DFT results

r²SCAN+rVV10 gives I-42d CuGaSe2(101) on I-42d AgGaS2(101) (remark: not checked against measurements) a ΔE$_v$ (CuGaSe$_2$ relative to AgGaS$_2$) of 0.96 eV and a ΔE$_c$ (CuGaSe$_2$ relative to AgGaS$_2$) of -0.05 eV.
r²SCAN+rVV10 gives tetragonal Ba$_2$SeF$_2$ [I4/mmm] a volume of 24.0 Å³/atom.
r²SCAN predicts that 80TiO$_2$·20ZnO glass (remark: a learned potential made the glass) has a static relative permittivity of 30.102.
r²SCAN gives a neutral vacancy on the O sublattice (V$_\text{O}$) in tetragonal Ba$_8$HfTi$_7$O$_{24}$ [I4mm] (Wyckoff position 8d at (0.25, 0, 0.12), in the O-rich limit) an E$_{form}$ of 5.10 eV.
HSE06+SOC predicts that valence-band holes in monoclinic Y$_4$Te$_3$Se$_4$ [C2/m] has a thermopower at 900 K for a doping level of 1e+18 cm⁻³ of 735 μV K⁻¹, a thermopower at 900 K for a doping level of 1e+19 cm⁻³ of 537 μV K⁻¹, a thermopower at 900 K for a doping level of 1e+20 cm⁻³ of 339 μV K⁻¹ and a thermopower at 900 K for a doping level of 1e+21 cm⁻³ of 145 μV K⁻¹.
r²SCAN gives MnFe3PtNi3 [Imm2] (+0.5% biaxial strain in the (001) plane) a N(E) within ~0.2 eV of E$_F$ of 0.602 states/eV per atom, a spin polarisation near the Fermi level of -54.11 %, a highest spin magnetic moment among all atomic sites of 3.707 μB, a strain-induced change in total energy of 0.404 meV atom⁻¹ and a ⟨σ$_∥$⟩ (tension positive) of 1.043 GPa.
r²SCAN+U gives the (10-14) surface of SrMn(CO3)2 [R-3] (ending in O over O and SrMnC2O2) a local magnetic moment of the topmost Mn atoms of 4.22 μB.
r²SCAN predicts that tetragonal Ir$_2$SnSi$_2$ [I4/mmm] has an Ir 5d electron count per atom (filled states) of 8.1, a centre of gravity of the occupied Ir 5d states with respect to the Fermi energy of -3.97 eV, a Sn 5s electron count per atom (filled states) of 1.6, a centre of gravity of the occupied Sn 5s states with respect to the Fermi energy of -7.28 eV, a Sn 5p electron count per atom (filled states) of 2.6 and a centre of gravity of the occupied Sn 5p states with respect to the Fermi energy of -3.76 eV.
r²SCAN gives orthorhombic SrVO$_3$Cl [Pnma] (T/K = 600) a median free path of the heat carriers of 1.4 nm, a κ-weighted median phonon speed of 2.9 km s⁻¹ and a median phonon lifetime (heat-carrying modes) of 0.55 ps.
PET-OMAD-S+D3(BJ) (machine-learned potential) gives 3R-WS2 [R3m] (+3% shear strain between [1-100] and [11-20]) (remark: without LO-TO splitting) a highest-frequency Γ mode without LO–TO splitting of 433 1/cm. In experiments on WS2 (P63/mmc), the highest zone-centre phonon is 438 cm⁻¹ (at 300 K, by infrared reflectance, on a pressed pellet).
r²SCAN, harmonic gives ScPt5Ge [P4/mmm] a lowest optical phonon frequency ω$_{opt}$(Γ) in r2SCAN (< 0 if imaginary) of 82 1/cm, a max. phonon frequency at q = 0 (r2SCAN, without NAC) of 252 1/cm, a lowest phonon frequency at cell-doubling wave vectors from r2SCAN (negative values denote imaginary modes) of 43 1/cm, a softest unstable phonon frequency calculated with the r2SCAN functional (negative, or 0 if there is none) of 0 1/cm, a maximum phonon wavenumber at the r2SCAN level of 263 1/cm and a centre of gravity of the r²SCAN vibrational density of states of 146 1/cm.
r²SCAN predicts that monoclinic PdCd$_2$ [C2/m] has a volumetric mass density of 10.10 g/cm³, a mean nearest-neighbour (NN) spacing of 2.858 angstrom, an a-axis lattice constant of 9.072 angstrom, a b-axis length of 4.288 angstrom, a unit-cell parameter c of 5.795 angstrom and a cell angle beta (conventional cell) of 105.0 °.
r²SCAN+rVV10 predicts that the TiS$_2$–ML GaSe interface has a work of adhesion W$_{adh}$ for rigid separation of 0.239 J m⁻², a vertical separation d$_z$ at the interface of 3.40 angstrom, a work function Φ of the contact of 5.98 eV and a ΔE$_{vac}$ on adding the sheet of -0.272 eV.
HSE06+SOC gives valence-band holes in orthorhombic K$_2$PtAs$_2$ [Cmcm] a thermopower at 300 K for a doping level of 1e+18 cm⁻³ of 626 μV K⁻¹, a thermopower at 300 K for a doping level of 1e+19 cm⁻³ of 428 μV K⁻¹, a thermopower at 300 K for a doping level of 1e+20 cm⁻³ of 229 μV K⁻¹ and a thermopower at 300 K for a doping level of 1e+21 cm⁻³ of 31 μV K⁻¹.
r²SCAN+U+rVV10 shifted to the HSE06 gap gives monoclinic AgFeCl$_3$ [C2/m] a n at 589 nm along the indicatrix axis 34° from the crystallographic c axis of 1.99, a refractive index n$_b$ at 589 nm of 2.04 and a principal refractive index at 589 nm (41° from a) of 2.12.
r²SCAN+U gives InRhPuO6 [P-31c] a volume of 12.4 Å³/atom.
HSE06+SOC gives orthorhombic LaCoAl$_4$ [Pmma] an intrinsic S$_{aa}$(300 K) of -18 μV K⁻¹, an intrinsic S$_{aa}$(600 K) of -27 μV K⁻¹, an intrinsic S$_{aa}$(900 K) of -28 μV K⁻¹, an intrinsic Seebeck coefficient along the b axis at 300 K of -17 μV K⁻¹, an intrinsic Seebeck coefficient along the b axis at 600 K of -16 μV K⁻¹ and an intrinsic Seebeck coefficient along the b axis at 900 K of -8 μV K⁻¹.
r²SCAN+rVV10 predicts that monoclinic Cu$_2$Te$_3$ [C2/m] has a volume of 23.0 Å³/atom.
Boltzmann equation in r²SCAN predicts that Cs4B6Sb11 [R3] has a r2SCAN average phonon linewidth-to-frequency ratio at 300 K of 3.1 %.
r²SCAN gives Mn3Ni2 [P4/mmm] a N_3d(E$_F$) of Mn in states/(eV·Mn atom) of 0.22 and a N_3d(E$_F$) of Ni in states/(eV·Ni atom) of 0.36.
r²SCAN predicts that tetragonal FeIr$_4$Ga$_3$ [P4/mmm] has an average atomic basin volume of iron from Bader analysis of 9.2 Å^3, an average atomic basin volume of iridium from Bader analysis of 17.9 Å^3 and an average atomic basin volume of gallium from Bader analysis of 9.7 Å^3.
r²SCAN gives tetragonal Sc$_2$P$_3$N$_7$ [P-42$_1$m] a Sc 3d electron count per atom (filled states) of 1.3, a centroid of the occupied Sc 3d PDOS (E$_{VBM}$ = 0) of -2.59 eV, a P 3p electron count per atom (filled states) of 1.4, a centroid of the occupied P 3p PDOS (E$_{VBM}$ = 0) of -6.43 eV, a N 2p electron count per atom (filled states) of 4.3 and a centroid of the occupied N 2p PDOS (E$_{VBM}$ = 0) of -3.33 eV.
r²SCAN gives Ce2PuN2Te2 [C2/m] a Pu 5f electron count per atom (filled states) of 5.2, a centre of gravity of the occupied Pu 5f states with respect to the Fermi energy of -1.44 eV, a N 2p electron count per atom (filled states) of 3.8, a centre of gravity of the occupied N 2p states with respect to the Fermi energy of -3.06 eV, a Te 5s electron count per atom (filled states) of 1.6 and a centre of gravity of the occupied Te 5s states with respect to the Fermi energy of -11.30 eV.
r²SCAN predicts that rhombohedral Y$_6$TeO$_{12}$ [R-3] has a formation enthalpy of -3.40 eV/atom.
Boltzmann equation in the hybrid HSE06 predicts that tetragonal ordered Mg$_{0.5}$Hg$_{0.5}$Te [I-42d] (temperature: 300) has an average κ$_L$ at 300 K (HSE06, BTE) of 1.20 W/m-K, a lowest principal lattice thermal conductivity κ$_{lat}$ at T = 300 K with the HSE06 hybrid functional of 1.17 W/m-K, a κ$_L$,max/κ$_L$,min at 300 K (HSE06, BTE) of 1.03, an average phonon linewidth as a percentage of frequency at 300 K from a BTE calculation at the HSE06 level of 3.12 % and a ratio of coherences' conductivity κ$_C$ to total lattice thermal conductivity at 300 K (Boltzmann equation, HSE06) of 5.86 %.
r²SCAN gives orthorhombic Zn$_7$P$_{10}$ [Fdd2] an electron effective mass along c of 0.35 m₀, an effective electron mass in the b direction of 0.64 m₀ and an electron effective mass along [100] of 0.74 m₀.
r²SCAN predicts that Zr6IrPd5 [Immm] has an average Bader charge of Zr of 1.55 e, an average Bader charge of Ir of -2.26 e and an average Bader charge of Pd of -1.40 e.
HSE06+D3 gives trigonal Ti$_2$Sn$_2$S$_5$Se$_3$ [P3m1] a volumetric mass density of 4.472 g/cm³, a mean nearest-neighbour (NN) spacing of 2.518 angstrom, an a-axis lattice constant of 3.584 angstrom, a unit-cell parameter c of 24.38 angstrom and an average distance from the Ti site to its 6 nearest neighbors of 2.503 angstrom.
r²SCAN gives orthorhombic KNa$_2$GaO$_3$ [Pnma] (T/K = 300) a frequency below which phonons contribute 50% of κ$_L$ of 50 1/cm and a frequency below which phonons contribute 90% of κ$_L$ of 267 1/cm.
r²SCAN gives Ho2InGe2 [P4/mbm] a CIELAB lightness L* of 78, an a* (CIELAB colour) of 6, a CIE b* of 0.00 and a CIELAB chroma of 6.
r²SCAN+DMFT at 600 K with a fixed double counting gives tetragonal CaMnC [P4/nmm] (double counting: fixed, kelvin: 600) a share of the density of states projected onto magnetic ions at the poorer gap edge in dynamical mean-field theory (0 if there is no gap or a wide band sets it) of 0.00 %.
r²SCAN gives AuInS2 [P63/mmc] (at 600 K) a frequency below which phonons contribute 50% of κ$_L$ of 40 1/cm and a frequency below which phonons contribute 90% of κ$_L$ of 106 1/cm.